When Ba12SrCa3Ru8O36 [P-3m1] is calculated with r²SCAN, the distance to the next valence band of its spin is 0.04 eV. When Na4Y3InSe8 [R-3m] is calculated with r2SCAN+rVV10, the electrons per atom (filled shells, Y 4d) is 1.7, the electrons per atom (filled shells, In 5s) is 1.0, the band centre from the valence band top (filled shells, In 5s) is -5.44 eV, the electrons per atom (filled shells, In 5p) is 1.6, the electrons per atom (filled shells, Se 4p) is 4.9 and the band centre from the valence band top (filled shells, Se 4p) is -1.64 eV. We ran r²SCAN on TiPd8Zn2 [C2/m] and found that its reflectance (450 nm) is 63 %, its reflectance (550 nm) is 67 %, its reflectance (633 nm) is 67 % and its reflectance (650 nm) is 67 %. When K2Hf3OF12 [R-3m] is calculated with r²SCAN, the formation energy is -3.92 eV per atom. We ran r2SCAN+rVV10 on K6ZnP5 [Pmmn] and found that its nearest neighbours (P–P) is 2.17 Å, its nearest neighbours (Zn–P) is 2.27 Å and its nearest neighbours (K–P) is 3.14 Å. We ran r²SCAN on Pb5Zr2Ti3O15(010) [Pmm2] (half a plane of PbO termination above ZrO2, PbO and TiO2, from the bulk band edges) and found that its surface electron affinity is 3.28 eV. When the (100) surface of Na2VO(P2O7) [P21/c] (ending in O (out of NaO) over Na (out of NaO) and OP, from the bulk band edges) is calculated with HSE06, the surface electron affinity is 3.48 eV. When YGa3Al2 [C2/c] is calculated with r²SCAN, the unscreened plasma energy of free electrons is 4.72 eV, the least unscreened plasma energy over polarisations is 4.17 eV, the lowest plasmon is 14.20 eV, the plasmonic quality −ε1/ε2 at 633 nm is 0.30, the sunlight absorbed by an opaque piece is 31 % and the daylight through a 10 nm film is 12 %. We ran rev-vdW-DF2 on RhAl8(001) [I4/mmm] (film thickness 7.9 Å) and found that its work function is 4.53 eV. When CaIrGe3 [Pm-3n] is calculated with r²SCAN, the volume is 18.3 Å³ per atom. When zirconium on the lanthanum site in NaLaGa4S8 [Fddd] (crystallographic site 8a located at 0.12, 0.12, 0.12) is calculated with r2SCAN with HSE06 band edges, the unpaired electrons (charge +1) is 0.00 and the unpaired electrons (charge 0) is 1. When BiReO4(OH)2 [P1] is calculated with r²SCAN, the energy above hull is 32 meV/atom, the cohesive energy is 4.56 eV/atom, the density is 6.97 g/cm³ and the formation energy with spin-orbit coupling is -1.343 eV/atom. When Ce3Ni2Sn7 [Cmmm] is calculated with r²SCAN, the formation energy is -0.61 eV per atom. We ran r²SCAN on Hf6CrMn3Ga2N2 [Ima2] and found that its density is 11.07 g/cm³, its energy above competing phases is 26 meV/atom, its cohesive energy is 5.54 eV/atom and its states at Fermi level is 0.46 per eV per atom. When Cu2CdSnSe2S2 [C2] is calculated with r²SCAN, the elastic constant (C44) is 34.6 GPa, the elastic constant (C55) is 20.8 GPa, the elastic constant (C66) is 33.9 GPa, the elastic constant (C15) is -8.7 GPa, the elastic constant (C25) is -0.3 GPa and the elastic constant (C35) is 7.9 GPa. When holes in the valence band of AgCu(BF4)2 [P-3m1] is calculated with HSE06 + spin-orbit coupling (remark: The holes are so heavy that they may hop rather than move in bands, which the calculation assumes), the Seebeck coefficient at 300 K (doping 1e+18 per cm³) is 859 μV/K, the Seebeck coefficient at 300 K (doping 1e+19 per cm³) is 660 μV/K, the Seebeck coefficient at 300 K (doping 1e+20 per cm³) is 462 μV/K and the Seebeck coefficient at 300 K (doping 1e+21 per cm³) is 260 μV/K. When α-MoSi2 [I4/mmm] is calculated with HSE06 + spin-orbit coupling, the undoped conductivity over relaxation time (a, 300 K) is 83 ×10¹⁸ per Ω m s, the undoped conductivity over relaxation time (a, 600 K) is 84 ×10¹⁸ per Ω m s, the undoped conductivity over relaxation time (a, 900 K) is 84 ×10¹⁸ per Ω m s, the undoped conductivity over relaxation time (c, 300 K) is 110 ×10¹⁸ per Ω m s, the undoped conductivity over relaxation time (c, 600 K) is 110 ×10¹⁸ per Ω m s and the undoped conductivity over relaxation time (c, 900 K) is 110 ×10¹⁸ per Ω m s. We ran r2SCAN+rVV10 on NpSe2S [P21/m] and found that its sizes of spin moments (with spin-orbit coupling, Np) is 2.84 μB. We ran r²SCAN on V2WCr3 [Cmmm] and found that its volume is 13.0 Å³ per atom. When MnCoRuSb [F-43m] is calculated with r2SCAN + spin-orbit coupling, the orbital moments (spins along a, Mn) is 0.022 μB, the orbital moments (spins along a, Co) is 0.041 μB and the orbital moments (spins along a, Ru) is -0.045 μB. When amorphous Hf0.8Dy0.2O1.9 on 4H-SiC is calculated with r2SCAN with hybrid band edges (remark: a learned potential made the glass; 4f levels left out), the hole barrier is 2.206 eV. When ZnSiAs2 (110) [I-42d] on top of GaAs (110) [F-43m] is calculated with r2SCAN+rVV10 with dielectric-dependent hybrid r2SCAN band edges (remark: not checked against measurements), the valence offset (film less substrate) is -0.13 eV and the conduction offset (film less substrate) is 0.29 eV. We ran HSE06 on chromium on the magnesium site in MgZn3Se4 [P-43m] and found that its zero phonon line (electron capture at charge +1) is 2.02 eV, its relaxation energy (electron capture at charge +1) is 0.37 eV, its mean phonon energy (electron capture at charge +1) is 24 meV, its lower bound on the Huang Rhys factor (electron capture at charge +1) is 15.6, its classical barrier to nonradiative capture (electron capture at charge +1) is 1.84 eV and its emission peak if radiative (electron capture at charge +1) is 1.65 eV. We ran r²SCAN on lautarite Ca(IO3)2 [P21/c] and found that its mean Bader charge (Ca) is 1.68 e, its mean Bader charge (I) is 2.68 e and its mean Bader charge (O) is -1.17 e. We ran HSE06 on the C 1s photoelectron line of Y4C3 [I-43d] and found that its binding energy from the valence band top is 280.77 eV. We ran r2SCAN+rVV10 on C6H6NBr [P21/m] and found that its gap slope with pressure is -86.0 meV/GPa, its calculated gap slope with log volume is 0.90 eV, its calculated least direct gap slope with log volume is 0.52 eV and its hydrostatic bulk modulus is 10.5 GPa. We ran r²SCAN on La11Ni4In9 [Cmmm] and found that its bulk modulus is 54 GPa. We ran HSE06 + spin-orbit coupling on a GaP0.375As0.625/In0.25Al0.375Ga0.375As0.375P0.625 heterostructure on GaAs(001) and found that its hole barrier from the first layer into the second is 0.370 eV, its calculated first layer's gap is 1.605 eV and its calculated second layer's gap is 2.003 eV. Experimentally, EuPO4 (P21/c) has a formation enthalpy of -1870 kJ/mol (powder, 298 K, oxide melt solution calorimetry). When EuPO4 [P21/c] is calculated with optB88-vdW, the formation energy is -2.92 eV per atom. We ran r²SCAN on SrGaTeO6 [P-31c] and found that its density is 5.07 g/cm³. When CoNi2RhIr [P21/m] is calculated with r²SCAN, the site moments (Co) is 2.13 μB, the site moments (Rh) is 0.60 μB and the site moments (Ir) is 0.54 μB. When an oxygen vacancy in SrY2O4 [Pnma] (4c (0.49, 0.25, 0.28)) is calculated with r2SCAN with HSE06 band edges (remark: further charges may be stable), the emission width at 300 K (hole capture at charge +1) is 0.62 eV.